Computed values

Compound; Symmetry; Functional; Predicted Stokes shift ΔS of the Ce³⁺ activator [eV]; est. emission FWHM per band (Ce³⁺ doublet, 300 K) [meV]
BaSi4O9; P-6c2; an estimate of Ce³⁺'s light (PBEsol ΔSCF and a learned potential's force constants); 0.29; 224
Al5Lu2GdO12; I-42d; an estimate of Ce³⁺'s light (PBEsol ΔSCF and a learned potential's force constants); 0.17; 178